First-principles data

We ran PET-OMAD-S (machine-learned potential) on W and found that its average linear CTE at 300 K is 5.195 ×10⁻⁶ K⁻¹, its overall Grueneisen parameter (T = 300 K) is 1.825, its heat capacity at constant pressure (300 K) is 24.00 J/(mol K) and its 298.15 K entropy is 33.84 J/(mol K). Experiment gives it a linear thermal expansion coefficient of 4.6 10⁻⁶/K (bcc, 300 K), a Grüneisen parameter of 1.62 (bcc, 298 K, from expansion, compressibility and heat capacity), a heat capacity of 23.9 J/(mol K) (bcc, 273 K) and a standard entropy of 32.7 J/(mol K) (298.15 K).
We ran PET-OMAD-S (machine-learned potential) on the aluminum gallium arsenide Al$_3$GaAs$_4$ (P$\bar{4}$3m, cubic) and found that its average linear CTE at 300 K is 4.490 ×10⁻⁶ K⁻¹, its overall Grueneisen parameter (T = 300 K) is 0.548, its heat capacity at constant pressure (300 K) is 180.00 J/(mol K) and its 298.15 K entropy is 236.32 J/(mol K).
When rock salt VC is calculated with PET-OMAD-S (machine-learned potential), the average linear CTE at 300 K is 8.037 ×10⁻⁶ K⁻¹, the overall Grueneisen parameter (T = 300 K) is 2.026, the heat capacity at constant pressure (300 K) is 35.96 J/(mol K) and the 298.15 K entropy is 33.08 J/(mol K). Measurements on it find a linear thermal expansion coefficient of 7.2 10⁻⁶/K (cubic face-centered, 293 to 2073 K), a heat capacity of 32.2 J/(mol K) (293 K) and a standard entropy of 28.298 J/(mol K) (298 K).
We ran PBEsol on MgO (Fm-3m) (at 1.5 GPa) and found that its average linear CTE at 300 K is 10.37 ×10⁻⁶ K⁻¹, its overall Grueneisen parameter (T = 300 K) is 1.537, its heat capacity at constant pressure (300 K) is 37.60 J/(mol K) and its 298.15 K entropy is 27.38 J/(mol K). Experiment gives MgO (Fm-3m) at ambient pressure a linear thermal expansion coefficient of 10.5 10⁻⁶/K (300 K, handbook value), a heat capacity of 37.4 J/(mol K) and a standard entropy of 26.95 J/(mol K) (298 K, microcrystal). Experiment gives MgO (periclase, Fm-3m) at ambient pressure a Grüneisen parameter of 1.53 (298 K).
When rock-salt TaC (Fm-3m) is calculated with LDA, the average linear CTE at 300 K is 5.199 ×10⁻⁶ K⁻¹, the overall Grueneisen parameter (T = 300 K) is 1.986, the heat capacity at constant pressure (300 K) is 37.16 J/(mol K) and the 298.15 K entropy is 41.22 J/(mol K). Experiment gives it a linear thermal expansion coefficient of 6.3 10⁻⁶/K (mean), a heat capacity of 8.76 cal/(mol K) (298.15 K, low-temperature calorimetry) and a standard entropy of 42.373 J/(mol K) (single crystal, 298.15 K).
We ran PBE on rock-salt LiBr (Fm-3m) (at 15 GPa) and found that its average linear CTE at 300 K is 13.21 ×10⁻⁶ K⁻¹, its overall Grueneisen parameter (T = 300 K) is 1.392, its heat capacity at constant pressure (300 K) is 44.48 J/(mol K) and its 298.15 K entropy is 53.36 J/(mol K). As measured, LiBr (Fm-3m) at ambient pressure has a heat capacity of 49.8 J/(mol K) (298 K) and a standard entropy of 74.3 J/(mol K) (298 K). As measured, LiBr (NaCl type, Fm-3m) at ambient pressure has a linear thermal expansion coefficient of 50 10⁻⁶/K. As measured, LiBr (rock salt, Fm-3m) at ambient pressure has a Grüneisen parameter of 1.834 (300 K).
When rock-salt LiCl (Fm-3m) is calculated with PBEsol, the average linear CTE at 300 K is 40.92 ×10⁻⁶ K⁻¹, the overall Grueneisen parameter (T = 300 K) is 1.853, the heat capacity at constant pressure (300 K) is 48.98 J/(mol K) and the 298.15 K entropy is 57.46 J/(mol K). In the lab, it shows a linear thermal expansion coefficient of 44.76 10⁻⁶/K (cubic, X-ray lattice constants), a Grüneisen parameter of 1.52 (298 K, thermal expansion), a heat capacity of 48.03 J/(mol K) (298.15 K) and a standard entropy of 59.3 J/(mol K) (298.15 K, evaluated compilation).
We ran PET-OMAD-S (machine-learned potential) on Au (Fm-3m) (at 3 GPa) and found that its average linear CTE at 300 K is 15.12 ×10⁻⁶ K⁻¹, its overall Grueneisen parameter (T = 300 K) is 3.277, its heat capacity at constant pressure (300 K) is 25.57 J/(mol K) and its 298.15 K entropy is 47.03 J/(mol K). As measured, Au (Fm-3m) at ambient pressure has a linear thermal expansion coefficient of 14.1 10⁻⁶/K (300 K), a Grüneisen parameter of 3.03 (293 K, from expansion) and a standard entropy of 11.4 cal/(mol K) (298 K, third-law calorimetry). As measured, Au (fcc, Fm-3m) at ambient pressure has a heat capacity of 25.6 J/(mol K) (293 K).
We ran PBE on the sodium chloride NaCl and found that its average linear CTE at 300 K is 41.15 ×10⁻⁶ K⁻¹, its overall Grueneisen parameter (T = 300 K) is 1.706, its heat capacity at constant pressure (300 K) is 51.06 J/(mol K) and its 298.15 K entropy is 74.32 J/(mol K). In the lab, it shows a linear thermal expansion coefficient of 38.9 10⁻⁶/K, a Grüneisen parameter of 1.57 (at the Debye temperature), a heat capacity of 51.4 J/(mol K) (granulated salt) and a standard entropy of 72.1 J/(mol K) (halite, 298.15 K).
We ran PET-OMAD-S (machine-learned potential) on CrMo (Pm-3m) and found that its average linear CTE at 300 K is 6.073 ×10⁻⁶ K⁻¹, its overall Grueneisen parameter (T = 300 K) is 1.645, its heat capacity at constant pressure (300 K) is 45.82 J/(mol K) and its 298.15 K entropy is 51.86 J/(mol K).
When β-CsCl is calculated with PET-OMAD-S (machine-learned potential), the average linear CTE at 300 K is 44.06 ×10⁻⁶ K⁻¹, the overall Grueneisen parameter (T = 300 K) is 1.887, the heat capacity at constant pressure (300 K) is 52.92 J/(mol K) and the 298.15 K entropy is 105.56 J/(mol K). In experiments on CsCl (CsCl type, Pm-3m), the Grüneisen parameter is 2.043 (286 K). In experiments on CsCl (Pm-3m), the linear thermal expansion coefficient is 53 10⁻⁶/K and the heat capacity is 52.5 J/(mol K) (298.15 K, evaluated compilation). In experiments on CsCl (α), the standard entropy is 101.18 J/(mol K) (single crystal, 298.15 K, adiabatic calorimetry).
We ran PBEsol on rock-salt ScN (Fm-3m) and found that its average linear CTE at 300 K is 7.644 ×10⁻⁶ K⁻¹, its overall Grueneisen parameter (T = 300 K) is 1.756, its heat capacity at constant pressure (300 K) is 38.04 J/(mol K) and its 298.15 K entropy is 29.70 J/(mol K). Measurements on it find a linear thermal expansion coefficient of 8.1 10⁻⁶/K (Debye-Scherrer X-ray diffraction), a heat capacity of 37.1 J/(mol K) (298.15 K) and a standard entropy of 29.7 J/(mol K) (298.15 K).
When L12 LiAl$_3$ is calculated with PBEsol, the average linear CTE at 300 K is 17.79 ×10⁻⁶ K⁻¹, the overall Grueneisen parameter (T = 300 K) is 1.547, the heat capacity at constant pressure (300 K) is 91.84 J/(mol K) and the 298.15 K entropy is 97.44 J/(mol K).
When rock-salt NbC (Fm-3m) (at 2 GPa) is calculated with PBEsol, the average linear CTE at 300 K is 5.409 ×10⁻⁶ K⁻¹, the overall Grueneisen parameter (T = 300 K) is 1.908, the heat capacity at constant pressure (300 K) is 37.32 J/(mol K) and the 298.15 K entropy is 34.74 J/(mol K). When NbC (Fm-3m) at ambient pressure is measured, the heat capacity is 36.9 J/(mol K) (300 K) and the standard entropy is 34.98 J/(mol K) (single crystal, 298 K). When NbC (fcc, Fm-3m) at ambient pressure is measured, the linear thermal expansion coefficient is 6.7 10⁻⁶/K.
When TaW intermetallic (Pm$\bar{3}$m, cubic) is calculated with PBEsol, the average linear CTE at 300 K is 5.324 ×10⁻⁶ K⁻¹, the overall Grueneisen parameter (T = 300 K) is 1.732, the heat capacity at constant pressure (300 K) is 49.02 J/(mol K) and the 298.15 K entropy is 69.64 J/(mol K).
When Pt (Fm-3m) is calculated with PBEsol, the average linear CTE at 300 K is 8.245 ×10⁻⁶ K⁻¹, the overall Grueneisen parameter (T = 300 K) is 2.570, the heat capacity at constant pressure (300 K) is 25.78 J/(mol K) and the 298.15 K entropy is 40.69 J/(mol K). When it is measured, the linear thermal expansion coefficient is 9.1 10⁻⁶/K (298 K, annealed), the Grüneisen parameter is 2.54 (derived from expansion, compressibility and heat capacity), the heat capacity is 25.4 J/(mol K) (face centered cubic, 298 K) and the standard entropy is 41.8 J/(mol K) (fcc, 298 K).